{"formula": "C16H12N2S3", "sg": "P-1", "xc": "r²SCAN + spin-orbit coupling", "spin splitting ΔE_VB [meV]": 0.00, "spin-splitting coefficient α_VB [eV Å]": 0.00, "magnitude of the conduction-band spin splitting [meV]": 0.00, "conduction-band spin-splitting coefficient α [eV Å]": 0.00}
{"formula": "HfNiPtAl", "sg": "F-43m", "xc": "r2SCAN", "lightness (L*)": 69, "a* value": -6, "b* coordinate in CIELAB colour space": -1, "C*_ab": 6}
{"formula": "GaIrS(011)", "sg": "Pmn21", "case": "terminated by a half-occupied layer of Ga, with S beneath, from the bulk band edges", "xc": "HSE06", "surface ionization potential [eV]": 4.94}
{"formula": "SrZnAsH", "sg": "P3m1", "xc": "LDA", "average volume per atom [Å^3/atom]": 17.3}
{"formula": "teepleite (Na2H4BO4Cl)", "case": "selenium on the chlorine site (Se_Cl), 1 in 4", "xc": "r2SCAN", "net spin magnetization integrated over the cell [μ_B]": 1, "largest local magnetic moment (spin contribution) [μ_B]": 0.485}
{"formula": "MnFe2Ge3", "sg": "Cmmm", "xc": "r2SCAN", "total magnetic moment per atom [μB/atom]": 0.00}
{"formula": "Y2O2(SeO4)", "sg": "I41/acd", "xc": "r2SCAN", "mean Bader effective charge Q_B of Y [e]": 2.27, "mean Bader effective charge Q_B of Se [e]": 2.97, "mean Bader effective charge Q_B of O [e]": -1.25}
{"formula": "Li5CrCl8", "sg": "Cmmm", "xc": "r²SCAN+U", "formation energy [eV/atom]": -1.88}
{"formula": "BaSn(BO3)2", "sg": "R-3", "case": "at 300 K", "xc": "r2SCAN", "50% thermal conductivity accumulation frequency at 100 nm grain size [1/cm]": 66, "90% thermal conductivity accumulation frequency at 100 nm grain size [1/cm]": 195}
{"formula": "RbAcTiSe4", "sg": "P21/m", "xc": "r²SCAN+rVV10", "first-neighbor distance r(Ti–Se) [Å]": 2.36, "first-neighbor distance r(Ac–Se) [Å]": 3.13, "first-neighbor distance r(Rb–Se) [Å]": 3.47}
{"formula": "SnO (tin(II) oxide)", "sg": "Pbcm", "lab value": "SnO (P4/nmm): density = 6.5 g/cm³, bulk modulus = 35 GPa (powder, energy-dispersive X-ray diffraction under pressure)", "xc": "r²SCAN+rVV10", "elastic shear modulus [GPa]": 16.2, "tensile modulus [GPa]": 41.1, "ν": 0.27, "density [g/cc]": 6.31, "bulk modulus [GPa]": 25.3, "universal anisotropy index (5G_V/G_R + K_V/K_R − 6)": 24}
{"formula": "ZrMo2O8 (zirconium(IV) molybdate)", "sg": "P-3m1", "case": "copper on the molybdenum site (Cu_Mo), 16.7% Cu", "xc": "rev-vdW-DF2", "remark": "doubtful: it relaxed to a cell whose proportions differ from the given one's by over 8%", "net spin magnetization integrated over the cell [μ_B]": 1, "largest local magnetic moment (spin contribution) [μ_B]": 0.338}
{"formula": "Sr3Rh8B6", "sg": "Fmmm", "xc": "r2SCAN", "DOS(E_F) [per eV per atom]": 0.27}
{"formula": "CaVO3", "sg": "P-1", "xc": "r²SCAN+U", "effective mass of electrons (19° from the normal to the a–c plane) [m_e]": 3.4, "electron m* at 12° relative to [101] [m_e]": 6.0, "electron m* at 20° relative to [10−1] [m_e]": 12}
{"formula": "SrFeRuGe2", "sg": "I-4m2", "xc": "r2SCAN", "lightness (L*)": 74, "a* value": -3, "b* coordinate in CIELAB colour space": 1, "C*_ab": 3}
{"formula": "ScIn(BO3)2", "sg": "R-3", "case": "antisite scandium on the indium sublattice (Sc_In), in the growth that favours it most", "xc": "r²SCAN with HSE06 band edges", "remark": "further charges may be stable", "ΔE_f(q = 0) with the Fermi energy at the VBM [eV]": -0.05}
{"formula": "Ba2ZnMoO6(111)", "sg": "Fm-3m", "xc": "r2SCAN", "surface energy σ [J m-2]": 0.94}
{"formula": "theta-aluminium oxide", "case": "electrons in the conduction band", "xc": "HSE06 + spin-orbit coupling", "Seebeck coefficient at 600 K and a carrier concentration of 1e+18 cm⁻³ [μV K⁻¹]": -462, "Seebeck coefficient at 600 K and a carrier concentration of 1e+19 cm⁻³ [μV K⁻¹]": -267, "Seebeck coefficient at 600 K and a carrier concentration of 1e+20 cm⁻³ [μV K⁻¹]": -102}
{"formula": "Ca3Ni2Si4O14", "sg": "C2/c", "xc": "r²SCAN+U", "average volume per atom [Å^3/atom]": 11.4}
{"formula": "Ba3AlAs3(100)", "sg": "Cmce", "case": "terminated by 2 Ba, with 2 As beneath, from the bulk band edges", "xc": "HSE06", "surface EA [eV]": 1.97}
{"formula": "CaYPd2Si4", "sg": "Amm2", "xc": "r2SCAN", "bare plasma frequency ω_pl [eV]": 4.99, "root mean square (RMS) electron velocity on the Fermi surface [×10⁵ m/s]": 7.38, "ρλ [×10⁻¹⁶ Ω m²]": 15.0, "min. plasma freq. [eV]": 3.68, "maximum plasma frequency [eV]": 5.91, "best-axis ρλ [×10⁻¹⁶ Ω m²]": 10.4}
{"formula": "Ni2PtAu", "sg": "Pmmm", "xc": "r2SCAN", "electron occupation of the 3d subshell per nickel atom": 8.8, "occupied Ni 3d band center relative to the Fermi level [eV]": -1.83, "electron occupation of the 5d subshell per platinum atom": 9.1, "occupied Pt 5d band center relative to the Fermi level [eV]": -3.59, "electron occupation of the 5d subshell per gold atom": 9.7, "occupied Au 5d band center relative to the Fermi level [eV]": -4.81}
{"formula": "Ba5Bi2O10", "sg": "Cc", "case": "nitrogen on the oxygen site (N_O), site 4a at 0.32 0.07 0.13, in equilibrium with the phases into which the crystal would decompose", "xc": "r²SCAN with HSE06 band edges", "defect formation energy with E_F halfway between the VBM and CBM [eV]": 4.43}
{"formula": "Y2Mo3O12", "sg": "Pba2", "case": "interstitial O", "xc": "r²SCAN with HSE06 band edges", "photoluminescence linewidth at 300 K for recombination of a valence-band hole with the defect in charge state -2 [eV]": 0.68}
{"formula": "CaAgP3O9", "sg": "P-1", "xc": "r2SCAN", "m_e* (⊥ ab) [m_e]": 0.59, "electron effective mass m_e* (2° off the b-axis) [m_e]": 0.64, "electron effective mass m_e* at 5° from a [m_e]": 0.67}
{"formula": "cubic AuZn(110)/orthorhombic Zn2SnO4(100) [spinel (110)] interface", "xc": "r²SCAN+rVV10", "closest atomic contact across the interface [Å]": 1.91, "interface dipole barrier [eV]": 0.29}
{"formula": "MgHf2C", "sg": "P63/mmc", "xc": "r2SCAN", "width of the hyperbolic frequency range [eV]": 0.00, "⟨ε_2^inter⟩ (800–2500 nm)": 20}
{"formula": "RhTi2Se4", "sg": "C2/m", "xc": "r2SCAN", "average volume per atom [Å^3/atom]": 19.1}
{"formula": "RhCo", "sg": "C2/m", "xc": "PBEsol", "total magnetic moment per atom [μB/atom]": 0.86}
{"formula": "Ba2SrLaO4", "sg": "P2/m", "xc": "r2SCAN", "single-crystal elastic constant C46 [GPa]": 4.7}
{"formula": "Cu2BeSiSe4", "sg": "I-42m", "case": "magnesium on the copper site (Mg_Cu)", "xc": "r²SCAN with HSE06 band edges", "(0/1+) charge transition level above the VBM [eV]": 1.65, "donor ionization energy (0/1+) [eV]": 0.05, "acceptor ionization energy (1-/0) [eV]": 1.66, "(1-/0) charge transition level below the CBM [eV]": 0.04}
{"formula": "HgZnSe2", "sg": "Pmn21", "xc": "HSE06", "computed minimum direct energy gap [eV]": 0.85, "computed E_gap with SO coupling [eV]": 0.78, "computed E_g^dir (with SOC) [eV]": 0.78}